Simulation summary

formula	symmetry	system	measured	functional	remark	result
melt-quenched amorphous AlScOxNy (Al:Sc = 80:20, O:N = 65:35)	-	-	-	r2SCAN+rVV10	a learned potential made the glass	harmonic heat capacity (100 K) 0.213 J/(g K); harmonic heat capacity (150 K) 0.381 J/(g K); harmonic heat capacity (200 K) 0.529 J/(g K); harmonic heat capacity (250 K) 0.650 J/(g K); harmonic heat capacity (300 K) 0.745 J/(g K); harmonic heat capacity (400 K) 0.874 J/(g K)
Cr(NH3)3Br3	P-1	-	-	r2SCAN+U+rVV10	-	mean electron mass 6.50 electron masses
CaKI2Br	P1	biaxial ε∥ = +2%, (001) plane	-	DFT (r2SCAN)	-	lowest optical phonon at the zone centre (negative if imaginary) 33.64 cm⁻¹; mean electronic relative permittivity 2.866; long-wavelength refractive index (mean over directions) 1.693
Mn6Mg4TlO15	R32	-	-	hybrid DFT (HSE06)	-	theoretical least direct gap 2.28 eV; theoretical band gap with spin-orbit coupling 2.27 eV
Ca4Mn2Al2O11	Fmmm	-	-	r2SCAN+U	-	volume 10.9 Å³ per atom
TaFe	Pm-3m	-	-	r2SCAN with spin–orbit coupling	-	spin magnetisation 0.40 T
cubic HgF2	-	holes in the valence band	-	r2SCAN with spin–orbit coupling	The undoped crystal's own electrons and holes change the coefficient by 10 μV/K or more up to 10¹⁸ per cm³ at 900 K, and the second set's often at heavier doping and lower temperature too. Those values hang on the gap, and on giving electrons and holes the same relaxation time. r2SCAN usually makes a gap too narrow. HSE06 gives these bands a gap of 2.48 eV	Seebeck coefficient at 900 K (doping 1e+18 per cm³) 407 μV/K; Seebeck coefficient at 900 K (doping 1e+19 per cm³) 628 μV/K; Seebeck coefficient at 900 K (doping 1e+20 per cm³) 437 μV/K; Seebeck coefficient at 900 K (doping 1e+21 per cm³) 249 μV/K
Ti2PtSi2	P4/mbm	-	-	DFT (r2SCAN)	-	volume 14.7 Å³ per atom
alpha-TeO2	P41212	structure relaxed at the r²SCAN level	optical gap 3.69 eV (from a Tauc plot for an indirect gap, at room temperature, by diffuse reflectance, on a powder)	r2SCAN with independent particles and HSE06's gap, where absorption reaches 1 per μm	by direct transitions alone, 0.06 eV above the indirect gap	theoretical optical gap 4.21 eV
Hf3MoZn2	Cmmm	-	-	DFT (r2SCAN)	-	field gradient Vzz (Mo) 4.07 ×10²¹ V/m²; field gradient's asymmetry (Mo) 0.90; quadrupole coupling size (Mo) 2.16 MHz; highest NQR line (Mo) 0.582 MHz
IrO2	P42/mnm	-	-	DFT (r2SCAN)	-	permittivity at 633 nm (ε1) 0.36; permittivity at 633 nm (ε2) 3.2
Y13La3O24	C2	(001) facet, top layer La3YO6, then YO2, from the bulk band edges	-	hybrid DFT (HSE06)	-	surface ionization energy 4.86 eV
VPu2Tl3S6	C2/m	-	-	DFT (r2SCAN)	-	states at the Fermi level 0.12 per eV per atom
CrVTiZrGe2	P21/m	double counting: fixed, bands: pbesol, kelvin: 600	-	PBEsol+DMFT at 600 K with a fixed double counting, paramagnetic	-	paramagnet's gap by DMFT 0.0 eV; mass enhancement by DMFT 1.46; electronic heat capacity coefficient γ by DMFT, per formula unit 9.4 mJ/(mol K²); lasting local moment by DMFT 0.97 μB; instantaneous local moment by DMFT 2.35 μB
Al4Ag5Ba2Ge	Amm2	-	-	DFT (r2SCAN)	-	permittivity at 633 nm (ε1) -0.47; permittivity at 633 nm (ε2) 23
ZnRh2Se4	Fd-3m	-	-	DFT (r2SCAN)	-	highest polar longitudinal frequency 272 cm-1
ZrInS2	P-3m1	-	-	DFT (r2SCAN)	-	colour CIELAB (L*) 57; colour CIELAB (a*) -4; colour CIELAB (b*) -21; colour CIELAB (C*) 22
MnBi3O7	Pm	-	-	r2SCAN+U shifted to the HSE06 gap	-	refractive index at long wavelengths 2.72; electronic permittivity 7.38; refractive index at 589 nm 2.79; birefringence at long wavelengths 0.081; birefringence at 589 nm 0.525; onset of direct absorption at 1 per μm 1.32 eV
SnAg2Sb	C2/m	-	-	DFT (r2SCAN)	-	width of hyperbolic range 0.00 eV; mean interband ε2 from 800 to 2500 nm 48
Zn2La2Ge	C2/m	-	-	DFT (r2SCAN)	-	reflectance (450 nm) 55 %; reflectance (550 nm) 60 %; reflectance (633 nm) 58 %; reflectance (650 nm) 57 %
MgYLa	Cmcm	-	-	DFT (r2SCAN)	-	field gradient Vzz (Mg) -0.12 ×10²¹ V/m²; field gradient's asymmetry (Mg) 0.14; quadrupole coupling size (Mg) 0.565 MHz; highest NQR line (Mg) 0.169 MHz
alpha-Fe2O3	R-3c	-	formation enthalpy -824.2 kJ/mol (α, 298 K)	DFT (r2SCAN)	-	energy of formation -1.69 eV per atom
InPtIrZr	I-4m2	-	-	DFT (r2SCAN)	-	volume 17.3 Å³ per atom
Cu3TeS3Cl	R3m	(11-20) surface, ending in half a plane of S over Cu	-	DFT (r2SCAN)	-	theoretical gap at face 1.04 eV
film of InSe(0001) [P63/mmc] on orthorhombic SrV2O6(001)	-	-	-	r2SCAN+rVV10	-	work of separation 0.25 J/m²; shortest distance across 3.11 Å; interface dipole 0.05 eV
film of tetragonal ZnF2(101) on cubic CrN(100)	-	-	-	r2SCAN+rVV10	-	work of separation 1.45 J/m²; shortest distance across 2.01 Å; interface dipole 0.629 eV
Mg4Ag5Bi	P4/mmm	Sb substituting for Bi, 1 in 4	-	DFT (r2SCAN)	-	lattice constant a 3.368 Å; lattice constant c 16.96 Å; mean distance from the doped site to its 14 nearest neighbours 3.298 Å; change in volume per atom -0.475 %
YBaO2	R-3m	(01-12) facet	-	r2SCAN+rVV10	-	work function 2.93 eV
AgSF	P-1	-	-	DFT (r2SCAN)	-	resistivity times mean free path along worst axis 746 ×10⁻¹⁶ Ω m²
C2H9B3Cl2N4	P-1	-	-	hybrid DFT (HSE06)	-	theoretical least direct gap 5.50 eV; theoretical band gap with spin-orbit coupling 5.42 eV
In2Se3	Cc	holes	-	r2SCAN with spin–orbit coupling	The undoped crystal's own electrons and holes change the coefficient by 10 μV/K or more up to 10¹⁸ per cm³ at 900 K, and the second set's often at heavier doping and lower temperature too. Those values hang on the gap, and on giving electrons and holes the same relaxation time. r2SCAN usually makes a gap too narrow. HSE06 gives these bands a gap of 1.43 eV	highest power factor over relaxation time (300 K) 7.1 ×10¹⁰ W/(m K² s); highest power factor over relaxation time (600 K) 18 ×10¹⁰ W/(m K² s); highest power factor over relaxation time (900 K) 25 ×10¹⁰ W/(m K² s)
KCoC4O4	C2/c	-	-	DFT (r2SCAN)	-	net moment 0.00 μB per atom